{"formula": "C8H4BrN2OTl", "sg": "P21/c", "xc": "r2SCAN+rVV10", "oxygen 2p occupation number per atom": 4.5, "mean energy of the filled oxygen 2p states measured from the valence band edge [eV]": -3.49, "nitrogen 2p occupation number per atom": 3.2, "mean energy of the filled nitrogen 2p states measured from the valence band edge [eV]": -4.16, "hydrogen 1s occupation number per atom": 0.7, "mean energy of the filled hydrogen 1s states measured from the valence band edge [eV]": -6.19}
{"formula": "iron ditelluride", "sg": "Pa-3", "xc": "r²SCAN", "Fe 3d contribution to N(E_F) in states per eV per Fe atom": 0.84, "Te 5s contribution to N(E_F) in states per eV per Te atom": 0.008, "Te 5p contribution to N(E_F) in states per eV per Te atom": 0.23}
{"formula": "Ca3 La2 N6 Pu1", "sg": "C2/m", "xc": "r²SCAN", "ΔE_f [eV/atom]": -1.31}
{"formula": "Bi1 Cr2 Te6", "sg": "P-31m", "case": "spins antiparallel between neighbouring (0001) planes", "xc": "DFT-LDA", "density of states within about 0.4 eV of the Fermi energy [states/eV per atom]": 0.448, "largest atomic spin magnetic moment [μB]": 3.022}
{"formula": "ordered InAl0.5Ga0.5BAs3", "sg": "P1", "xc": "GGA-PBEsol", "lowest q = 0 optical phonon frequency ν_opt (minus sign if imaginary) [1/cm]": 56.23}
{"formula": "NaCrVCl6", "sg": "P-31c", "xc": "r2SCAN+U", "electron density-of-states effective mass [mₑ]": 13, "effective conduction band density of states (300 K) [cm^-3]": 1.2e+21, "energy offset of the next same-spin conduction band [eV]": 0.00, "energy separation to the opposite-spin conduction band minimum [eV]": 1.40, "effective hole mass [mₑ]": 32, "m_h* (DOS) [mₑ]": 21}
{"formula": "Ag1 Cd2 Ga1 Te4", "sg": "I-42m", "case": "electron transport", "xc": "r2SCAN+SOC", "S (900 K, doping 1e+18 cm⁻³) [μV/K]": -340, "S (900 K, doping 1e+19 cm⁻³) [μV/K]": -171, "S (900 K, doping 1e+20 cm⁻³) [μV/K]": -96}
{"formula": "Au8 Ba1 Ni4", "sg": "I4/mmm", "xc": "r²SCAN", "absolute value of the spin moment μ_S at the Ni site (SOC included) [μB]": 0.70}
{"formula": "B3 In1 N4", "sg": "Cm", "xc": "GGA-PBEsol", "lowest q = 0 optical phonon frequency ν_opt (minus sign if imaginary) [1/cm]": 156.5}
{"formula": "fcc Al(111) on top of trigonal Sm2O2S(0001), fit 2", "xc": "r2SCAN+rVV10", "remark": "this method failed a lab check: work of separation", "interfacial work of separation [J m⁻²]": 0.900}
{"formula": "Bi1 Ca2 Cr1 O6", "sg": "P2_1/m", "xc": "r2SCAN+U", "oxygen 2p occupation number per atom": 5.1, "mean energy of the filled oxygen 2p states measured from the valence band edge [eV]": -2.84}
{"formula": "BaYScO4", "sg": "Pnma", "xc": "r²SCAN", "average partial charge on barium by Bader partitioning [e]": 1.54, "average partial charge on yttrium by Bader partitioning [e]": 2.19, "average partial charge on scandium by Bader partitioning [e]": 2.03, "average partial charge on oxygen by Bader partitioning [e]": -1.44}
{"formula": "Ca2 Cu5 Zn5", "sg": "Pmmm", "xc": "r²SCAN", "nearest-neighbour spacing d(Cu–Cu) [Å]": 2.51, "distance between the nearest copper and zinc atoms [Å]": 2.52, "distance between the nearest calcium and copper atoms [Å]": 2.99}
{"formula": "HoVO4", "sg": "I41/amd", "case": "(100) surface, ending in O over HoVO2", "xc": "r²SCAN", "remark": "4f levels left out", "offset of occupied surface levels above the VB edge [eV]": 0.40, "tensile surface stress τ averaged over in-plane directions [N/m]": 1.5}
{"formula": "antimony(III) oxide", "sg": "P-3m1", "xc": "r2SCAN+rVV10", "density ρ [g/cm³]": 5.33, "energy relative to competing phases [meV per atom]": 41, "cohesive energy E_c [eV/atom]": 4.20, "observed": "Sb2O3 (phase not stated): cohesive energy = 4.14 eV per atom (heats of formation); Sb2O3 (valentinite, Pccn): density = 5.67 g/cm³"}
{"formula": "Al1 La1 O6 U1", "sg": "P-31c", "xc": "r2SCAN+SOC", "SOC-induced valence-band spin splitting [meV]": 0.00, "valence-band spin-splitting constant [eV Å]": 0.00, "conduction-band spin splitting [meV]": 0.00, "conduction-band spin-splitting coefficient α [eV Å]": 0.00}
{"formula": "La1 P1 Pt1", "sg": "P-6m2", "xc": "PET-OMAD-S (machine-learned potential)", "ΔE_f [eV/atom]": -1.45}
{"formula": "Mg2 N2 Sr1", "sg": "P-3m1", "case": "N self-interstitial (N_{i})", "xc": "r2SCAN with HSE06 band edges", "full width at half maximum of the emission band at 300 K for hole capture at charge -1 [eV]": 0.60}
{"formula": "Cr3Si-type Ti3Pt", "case": "(111) plane strained biaxially by -1%", "xc": "PET-OMAD-S (machine-learned potential)", "V/N [A^3/atom]": 15.2, "observed": "unstrained Ti3Pt (Pm-3n): volume = 15.91 Å³/atom (diffraction)"}
{"formula": "MgTaPtAu", "sg": "P4mm", "case": "1 + 1 superlattice", "xc": "RPA@r2SCAN", "ΔE_f [eV/atom]": -0.48}
{"formula": "Ir1 Li2 Mg1", "sg": "P-43m", "xc": "r²SCAN", "DOS at E_F with SOC [per eV per atom]": 0.36, "binding energy per atom relative to free atoms (SOC included) [eV/atom]": 2.94}
{"formula": "Cs1 O4 P1 Pb1", "sg": "Pnma", "xc": "r²SCAN", "a-axis hole effective mass [mₑ]": 1.5, "hole effective mass along the b axis [mₑ]": 3.3}
{"formula": "B4 N4 Ni1 Pd3 Sr4", "sg": "Pccm", "xc": "r²SCAN", "modulus of elasticity in shear [GPa]": 59, "E-modulus [GPa]": 151}
{"formula": "ZrAc2Cs2Se6", "sg": "C2/m, monoclinic", "case": "Tm on the Ac site", "xc": "r2SCAN+rVV10 with HSE06 band edges", "non-4f unpaired-electron count for net charge +2": 0.00, "non-4f unpaired-electron count for net charge +1": 1, "non-4f unpaired-electron count for net charge 0": 0.00}